[r2SCAN] Zn3Ca2Sr2Si5 [P-6m2, hexagonal]: energy above the convex hull = 34 meV/atom, cohesive energy = 3.45 eV atom⁻¹, total DOS at the Fermi energy = 0.21 per eV per atom, γ_bare = 6.0 mJ/(mol K²), crystal density = 3.69 g cm⁻³
[r2SCAN+U+rVV10] Rh2CoF11 [Iba2, orthorhombic]: energy above the convex hull = 114 meV/atom, total DOS at the Fermi energy = 0.57 per eV per atom, γ_bare = 18.9 mJ/(mol K²), crystal density = 4.60 g cm⁻³
[r2SCAN] Ca2AgGa7 [P-4m2]: energy above the convex hull = 0.0 meV/atom, cohesive energy = 3.11 eV atom⁻¹, total DOS at the Fermi energy = 0.23 per eV per atom, γ_bare = 5.4 mJ/(mol K²), crystal density = 5.67 g cm⁻³
[r2SCAN] PuPaNa2S4 [P2/m, monoclinic]: energy above the convex hull = 35 meV/atom, cohesive energy = 4.78 eV atom⁻¹, total DOS at the Fermi energy = 0.32 per eV per atom, γ_bare = 6.08 mJ/(mol K²), crystal density = 5.74 g cm⁻³, spin-orbit-corrected formation energy per atom = -1.817 eV atom⁻¹
[r2SCAN] Rh4MgB4 [P4_2/nmc, tetragonal]: energy above the convex hull = 51 meV/atom, cohesive energy = 5.78 eV atom⁻¹, total DOS at the Fermi energy = 0.25 per eV per atom, γ_bare = 5.31 mJ/(mol K²), crystal density = 7.91 g cm⁻³
[r2SCAN+U] Tc2FeBa3O9 [P-3m1, trigonal]: energy above the convex hull = 0.0 meV/atom, total DOS at the Fermi energy = 0.35 per eV per atom, γ_bare = 12.3 mJ/(mol K²), crystal density = 6.88 g cm⁻³
[r2SCAN] Ru3Se8 [R-3, rhombohedral]: energy above the convex hull = 67 meV/atom, cohesive energy = 3.92 eV atom⁻¹, total DOS at the Fermi energy = 0.50 per eV per atom, γ_bare = 13.0 mJ/(mol K²), crystal density = 7.13 g cm⁻³
[r2SCAN] Sc5Sb3 [Pnma, orthorhombic]: energy above the convex hull = 0.0 meV/atom, cohesive energy = 4.45 eV atom⁻¹, total DOS at the Fermi energy = 0.61 per eV per atom, γ_bare = 11.44 mJ/(mol K²), crystal density = 5.26 g cm⁻³, spin-orbit-corrected formation energy per atom = -0.971 eV atom⁻¹ [measured: formation enthalpy -763 kJ/mol (at 298 K, by direct synthesis calorimetry)]
[r2SCAN] Rh6LaAs4 [P-6m2, hexagonal]: energy above the convex hull = 17 meV/atom, cohesive energy = 5.12 eV atom⁻¹, total DOS at the Fermi energy = 0.51 per eV per atom, γ_bare = 13.2 mJ/(mol K²), crystal density = 10.01 g cm⁻³
[r2SCAN] HfTiCu [I4mm]: energy above the convex hull = 17 meV/atom, cohesive energy = 5.10 eV atom⁻¹, total DOS at the Fermi energy = 0.49 per eV per atom, γ_bare = 3.48 mJ/(mol K²), crystal density = 9.52 g cm⁻³, spin-orbit-corrected formation energy per atom = -0.120 eV atom⁻¹
[r2SCAN] ScPt3Zn2 [P-3m1]: energy above the convex hull = 76 meV/atom, cohesive energy = 4.85 eV atom⁻¹, total DOS at the Fermi energy = 0.46 per eV per atom, γ_bare = 6.54 mJ/(mol K²), crystal density = 13.77 g cm⁻³, spin-orbit-corrected formation energy per atom = -0.808 eV atom⁻¹
[r2SCAN] Y4As3Se [I4/mmm]: energy above the convex hull = 1 meV/atom, cohesive energy = 5.38 eV atom⁻¹, total DOS at the Fermi energy = 0.21 per eV per atom, γ_bare = 4.00 mJ/(mol K²), crystal density = 5.60 g cm⁻³
[r2SCAN] Au4TiSc5 [P4/mmm, tetragonal]: energy above the convex hull = 76 meV/atom, cohesive energy = 4.51 eV atom⁻¹, total DOS at the Fermi energy = 0.68 per eV per atom, γ_bare = 16.0 mJ/(mol K²), crystal density = 8.91 g cm⁻³, spin-orbit-corrected formation energy per atom = -0.689 eV atom⁻¹
[r2SCAN] Ga11Ag3 [Cm, monoclinic]: energy above the convex hull = 95 meV/atom, cohesive energy = 2.75 eV atom⁻¹, total DOS at the Fermi energy = 0.23 per eV per atom, γ_bare = 7.7 mJ/(mol K²), crystal density = 6.81 g cm⁻³
[r2SCAN] Pd6PtSi [R-3]: energy above the convex hull = 81 meV/atom, cohesive energy = 4.61 eV atom⁻¹, total DOS at the Fermi energy = 0.53 per eV per atom, γ_bare = 9.92 mJ/(mol K²), crystal density = 11.76 g cm⁻³, spin-orbit-corrected formation energy per atom = -0.238 eV atom⁻¹
[r2SCAN] TiIrSi [Pnma]: energy above the convex hull = 0.0 meV/atom, cohesive energy = 6.56 eV atom⁻¹, total DOS at the Fermi energy = 0.75 per eV per atom, γ_bare = 5.31 mJ/(mol K²), crystal density = 10.27 g cm⁻³, spin-orbit-corrected formation energy per atom = -1.062 eV atom⁻¹
[r2SCAN] Nb2PtZn [Pmmm]: energy above the convex hull = 77 meV/atom, cohesive energy = 5.41 eV atom⁻¹, total DOS at the Fermi energy = 0.60 per eV per atom, γ_bare = 5.64 mJ/(mol K²), crystal density = 11.56 g cm⁻³, spin-orbit-corrected formation energy per atom = -0.405 eV atom⁻¹
[r2SCAN+rVV10] FeTc2O8 [C2/m]: energy above the convex hull = 0.0 meV/atom, cohesive energy = 5.25 eV atom⁻¹, total DOS at the Fermi energy = 0.22 per eV per atom, γ_bare = 5.7 mJ/(mol K²), crystal density = 4.04 g cm⁻³
[r2SCAN] InCo5Ti4 [P4/mmm, tetragonal]: energy above the convex hull = 29 meV/atom, cohesive energy = 4.82 eV atom⁻¹, total DOS at the Fermi energy = 0.44 per eV per atom, γ_bare = 10.4 mJ/(mol K²), crystal density = 7.29 g cm⁻³
[r2SCAN] Ti5MoIr4 [P4/mmm]: energy above the convex hull = 98 meV/atom, cohesive energy = 6.54 eV atom⁻¹, total DOS at the Fermi energy = 0.85 per eV per atom, γ_bare = 20.0 mJ/(mol K²), crystal density = 12.19 g cm⁻³, spin-orbit-corrected formation energy per atom = -0.780 eV atom⁻¹
[r2SCAN] Nb6MoZn [I4/mmm]: energy above the convex hull = 98 meV/atom, cohesive energy = 5.70 eV atom⁻¹, total DOS at the Fermi energy = 1.10 per eV per atom, γ_bare = 20.72 mJ/(mol K²), crystal density = 8.63 g cm⁻³
[r2SCAN] Sn3ZnAg4Sr2 [P-4m2, tetragonal]: energy above the convex hull = 49 meV/atom, cohesive energy = 2.96 eV atom⁻¹, total DOS at the Fermi energy = 0.44 per eV per atom, γ_bare = 10.5 mJ/(mol K²), crystal density = 6.96 g cm⁻³, spin-orbit-corrected formation energy per atom = -0.329 eV atom⁻¹
[r2SCAN] Al5CuCo2Ti2 [P4/mbm, tetragonal]: energy above the convex hull = 118 meV/atom, cohesive energy = 4.44 eV atom⁻¹, total DOS at the Fermi energy = 0.35 per eV per atom, γ_bare = 8.3 mJ/(mol K²), crystal density = 4.86 g cm⁻³
[r2SCAN] Pt3La4Si [Pmm2, orthorhombic]: energy above the convex hull = 24 meV/atom, cohesive energy = 5.81 eV atom⁻¹, total DOS at the Fermi energy = 0.65 per eV per atom, γ_bare = 12.32 mJ/(mol K²), crystal density = 9.44 g cm⁻³, spin-orbit-corrected formation energy per atom = -1.112 eV atom⁻¹